DFT results

VSb<sub>3</sub>P<sub>6</sub>O<sub>24</sub> (P1, triclinic); r²SCAN+U; bulk modulus K: 68 GPa
zinc-blende CdTe; HSE06+D3; volume per atom: 33.5 Å³/atom [experiment: volume = 34.01 Å³/atom (diffraction)]
Sc3Rh2Ga (P4/mmm); r2SCAN; plasma energy: 4.24 eV; RMS Fermi velocity: 5.43 ×10⁵ m/s; interconnect figure of merit ρλ: 15.6 ×10⁻¹⁶ Ω m²; minimum unscreened plasma frequency: 3.90 eV; largest principal value of ω<sub>p</sub>: 4.40 eV; ρ × λ (best axis): 14.1 ×10⁻¹⁶ Ω m²
ordered Hf<sub>0.75</sub>Ti<sub>0.25</sub>O<sub>2</sub> (P-1, triclinic), Cl dopant on an O site, 2i site at (0.43, 0.66, 0.92), under the growth conditions most favorable for the defect; r²SCAN with HSE06 band edges (remark: further charges may be stable); midgap formation energy: 1.39 eV
Cr(110)/SrO-terminated SrTiO<sub>3</sub>(001) interface; r²SCAN+rVV10; metal–substrate distance: 2.34 Å
MgPd2Pt5 (I4/mmm); r2SCAN; E<sub>form</sub>: -0.35 eV per atom
HfSb (P2<sub>1</sub>3, cubic); r2SCAN (remark: without LO-TO splitting); maximum zone-center phonon frequency (no LO-TO splitting): 194 cm⁻¹
Ag<sub>2</sub>CsBr<sub>3</sub> (Immm, orthorhombic); WC; frequency of the lowest Γ-point optical mode (negative values denote imaginary frequencies): 20.32 cm⁻¹
Y<sub>2</sub>SiSe (P4/mmm, tetragonal); LDA; density of states within about 0.2 eV of the Fermi energy: 0.222 states/eV per atom; Fermi-surface average of v<sub>F</sub>: 5.531 10⁵ m/s; G<sub>H</sub>: 50.65 GPa; Hill-averaged Young's modulus: 127.1 GPa; C<sub>11</sub>: 141.3 GPa; C<sub>12</sub>: 92.80 GPa
CuNi<sub>3</sub> (P-6m2, hexagonal); r2SCAN; volume per atom: 10.8 Å³/atom
NbHf<sub>5</sub>C<sub>5</sub> (C2/m, monoclinic); r2SCAN; mass per unit volume: 11.87 g/cm3; energy relative to the most stable decomposition products: 75 meV per atom; atomization energy per atom: 7.86 eV per atom; electronic DOS g(E<sub>F</sub>): 0.26 per eV per atom
Cr2PaSe6 (C2/m); r²SCAN+rVV10; occupied Se 4p band center relative to the Fermi level: -2.30 eV